| Compound | Space group | Case | Functional | Average volume per atom [Å3/atom] | lab value |
|---|---|---|---|---|---|
| NbTe4I | P-1 | - | r2SCAN+D4 | 34.3 | - |
| MnSbO4 | I41md | - | r2SCAN+rVV10 | 10.9 | - |
| PbNbS2 | P63/mmc | - | r2SCAN+rVV10 | 21.7 | - |
| HfNb3N4 | P-6m2 | - | PBEsol | 10.7 | - |
| Ta2BS2 | R-3m | - | r2SCAN+rVV10 | 16.0 | - |
| rhombohedral Al4C3 | R-3m | - | PBE | 11.7 | volume 11.42 Å³/atom (diffraction) |
| CaF2-type CoSi2 | - | - | r2SCAN | 12.5 | volume 12.87 Å³/atom (diffraction) |
| SnSi3 | P3m1 | under biaxial strain of -1% in the (0001) plane | PET-MAD-S 1.6 (machine-learned potential) | 23.2 | - |
| AlAsO4 | Pbcn | - | r2SCAN | 8.7 | AlAsO4 (P3121): volume 13.63 Å³/atom (293 K, diffraction) |
| LiPd2Sn | Fm-3m | - | PBEsol | 15.3 | volume 15.36 Å³/atom (diffraction) |
| K2InH2(BH4) | P21/c | - | r2SCAN | 16.9 | - |
| anti-rutile Ti2N | - | under biaxial strain of +3.6% in the (001) plane | GFN1-xTB (tight binding) | 12.8 | unstrained Ti2N (P42/mnm): volume 12.37 Å³/atom (diffraction) |
| KYTe2 | R-3m | - | LDA | 33.0 | - |
| Lu | P63/mmc | - | PBEsol | 27.5 | volume 29.50 Å³/atom (diffraction) |
| Mn6Pt9Ga4 | P4/mmm | - | r2SCAN | 15.2 | - |
| Zr4O2N3F3 | P1 | - | r2SCAN+D4 | 12.3 | - |
| CaOs4B4 | P42/n | spin-unpolarized | PBE | 12.8 | - |
| MgPbS2 | P4/mmm | - | PBEsol | 22.2 | - |
| BeCdSSe | P3m1 | - | optB86b-vdW | 21.0 | - |
| CdTe | - | under biaxial strain of +2.25% in the (111) plane | LDA | 34.0 | unstrained CdTe (F-43m): volume 34.01 Å³/atom (diffraction) |
| Lu4Co4Al3 | Pm | - | r2SCAN | 17.9 | - |
| EuCN2 | Pnma | - | r2SCAN+rVV10 | 15.7 | - |
| GdMgOsH6 | F-43m | - | r2SCAN | 9.5 | - |
| La6AlInN2 | Fm-3m | - | PBE | 26.9 | - |